With DFT-HSE06, we obtain for La4BiO4(SO4)(OH)S2 (space group P21/c) a theoretical energy gap of 1.39 eV.
Calculations on zircon-type LuPO₄ (space group I4₁/amd, no. 141) with DFT-HSE06 yield a theoretical energy gap of 8.10 eV. In experiments on it, the band gap is 8.27 eV (approximate).
With DFT-r2SCAN, we obtain for ordered CdS₀.₅Te₀.₅ (space group Cm, no. 8) (+3% biaxial strain in the (010) plane) a theoretical energy gap of 0.25 eV.
Calculations on Cs2MgGe4 (space group Fddd) with DFT-r2SCAN yield a theoretical energy gap of 1.26 eV.
Calculations on AlBN₂ (space group R3m, no. 160) with PBE0@PBE yield a theoretical energy gap of 5.11 eV.
Calculations on GaAl₂N₃ (space group P3m1, no. 156) with DFT-PBE yield a theoretical energy gap of 2.75 eV. Measurements on GaAl2N3 (alloy, P63mc) find a band gap of 4.87 eV (film, optical transmittance and reflectance).
Calculations on KPbAs (space group P63/mmc) with DFT-HSE06 yield a theoretical energy gap of 0.00 eV.
With TASK, we obtain for MgLaLuO₄ (space group I4mm, no. 107) (at 9 GPa) a theoretical energy gap of 4.21 eV.
With DFT-HSE06, we obtain for CaMg₂GaN₃ (space group R3m, no. 160) a theoretical energy gap of 1.59 eV.
With DD-r²SCANH with spin-orbit coupling, we obtain for RbAlSe₂ (space group I4̄2d, no. 122) a theoretical energy gap of 4.57 eV.
With DFT-HSE06, we obtain for Ba₃BiO₃Br₃ (space group Pnma, no. 62) a theoretical energy gap of 5.14 eV.
Calculations on YScInN₃ (space group Imm2, no. 44) (-2.4% biaxial strain in the (001) plane) with GW (G0W0@PBE) yield a theoretical energy gap of 1.78 eV.